Calculated properties

C22H26Cd2N8O18 (space group P-1, No. 2) by HSE06 -> calculated E_gap 3.63 eV
Sr2Fe3O3S2 (space group Pbam, No. 55) by HSE06 -> calculated E_gap 3.09 eV
Ag2InBS4 (space group I-4) by HSE06 -> calculated E_gap 2.15 eV
CuAlTe2 (space group I-42d, No. 122) by r2SCAN -> calculated E_gap 1.60 eV; vs measured: band gap 2.06 eV
HgAsP (space group I212121, No. 24) by HSE06 -> calculated E_gap 0.00 eV
C6H7N3OS (space group P21/c, No. 14), under 3 GPa pressure by DD-r2SCANH -> calculated E_gap 4.18 eV
MoMn4Al (space group F-43m, No. 216) by r2SCAN -> calculated E_gap 0.00 eV
PdRu6 (space group C2/m, No. 12) by r2SCAN+SOC -> calculated E_gap 0.00 eV
LaPdO3 (space group Pnma) by r2SCAN -> calculated E_gap 0.00 eV
LaLuSi2O7 (space group C2, No. 5), at the lattice parameters of YLuSi2O7 by r2SCAN -> calculated E_gap 5.42 eV
Ba4Ga3Si20 clathrate by r2SCAN -> calculated E_gap 0.00 eV
Mg2HgZnTe2Se2 (space group Pmm2, No. 25) by LDA -> calculated E_gap 0.80 eV
C11H9CeN2O7 (space group P-1) by HSE06 -> calculated E_gap 3.25 eV
Zr5S4 (space group I4/m, No. 87) by HSE06 -> calculated E_gap 0.00 eV
MoIr2Co (space group Ama2, No. 40) by r2SCAN -> calculated E_gap 0.00 eV
CuZrP2 (space group P4/nmm, No. 129) by MN12-SX -> calculated E_gap 0.00 eV
Na3YSc2S6 (space group C2/m) by HSE06 -> calculated E_gap 2.90 eV
MoSi2-type Cr2Al by PBEsol+DMFT -> calculated E_gap 0.00 eV
LaSnSbO6 (space group P312, No. 149) by HSE06 -> calculated E_gap 5.04 eV
FrUCl6 (space group R-3m) by HSE06 -> calculated E_gap 3.57 eV
FePb2C6N6 (space group P-3, No. 147) by r2SCAN -> calculated E_gap 3.74 eV
Zr2CoNi9 (space group P4/mmm, No. 123) by r2SCAN -> calculated E_gap 0.00 eV
PbSnS2 (space group Cm, No. 8) by HSE06 -> calculated E_gap 1.25 eV; vs measured: PbSnS2 (Pnma): optical gap 1.05 eV
LaCuAl2Ga (space group I4mm, No. 107), biaxial ε∥ = +1.5%, (001) plane by HSE06 -> calculated E_gap 0.00 eV
FeCoNi6 (space group P4/mmm) by r2SCAN -> calculated E_gap 0.00 eV
wurtzite-stannite Cu2HgGeS4 by HISS -> calculated E_gap 1.84 eV; vs measured: band gap 1.6 eV (high-temperature orthorhombic)
Ba4As2BrCl (space group P2/m, No. 10) by HSE06 -> calculated E_gap 1.71 eV
ZrHf2W (space group P4/mmm, No. 123) by r2SCAN -> calculated E_gap 0.00 eV
NaBa4Ge3S10Cl (space group P63) by r2SCAN+rVV10 -> calculated E_gap 2.32 eV; vs measured: band gap 3.49 eV
CuPtSe4 (space group P2/m, No. 10) by r2SCAN -> calculated E_gap 0.00 eV
TiTaCr4 (space group F-43m, No. 216), biaxial ε∥ = +1%, (110) plane by PBEsol -> calculated E_gap 0.00 eV
rhombohedral LaWN3, start: r²SCAN by GW (G0W0@r2SCAN) -> calculated E_gap 1.95 eV; vs measured: band gap 1.2 eV (powder)